{"formula": "O5 V2", "sg": "Fdd2", "lab value": "O5 V2 (Pmmn): volume 12.91 Å³/atom (diffraction)", "xc": "r2SCAN meta-GGA", "V/N [Å³/atom]": 19.3}
{"formula": "InCl", "sg": "Cmcm", "lab value": "density 4.18 g/cm³ (red, 298 K); InCl (P213): cohesive energy 2.95 eV per atom", "xc": "r2SCAN+rVV10", "density [g/cm^3]": 4.44, "energy relative to competing phases [meV atom⁻¹]": 7, "cohesion energy [eV per atom]": 2.98}
{"formula": "ScNbO4", "sg": "I-4m2", "xc": "MS2", "remark": "doubtful", "harmonic average of the effective mass of holes over crystal directions [m_0]": 2.058}
{"formula": "SrAuSi3", "sg": "I4mm", "case": "under +0.75% of biaxial strain in the (001) plane (on the ordered crystal's own axes)", "xc": "DFT (PBEsol)", "density of states N(E) averaged over approximately EF ± 0.4 eV [states/eV per atom]": 0.259}
{"formula": "S2 Sm1", "sg": "P21/c", "xc": "r2SCAN+rVV10", "modulus of elasticity in shear [GPa]": 49, "Young's modulus [GPa]": 123}
{"formula": "L21 TiRu2Al", "xc": "r2SCAN meta-GGA", "remark": "doubtful: the average over energy may be far from the value at the Fermi level itself, and can even change the other way", "density of states N(E) averaged over approximately EF ± 0.2 eV [states/eV per atom]": 0.874}
{"formula": "ordered Ba0.5Sr0.5HfO3", "sg": "P4/mmm", "xc": "DFT (PBEsol)", "calculated minimum vertical band gap [eV]": 3.703}
{"formula": "Ba1 Be1 C3", "sg": "P4/nmm", "xc": "r2SCAN+rVV10", "net magnetic moment μ [μB/atom]": 0.00}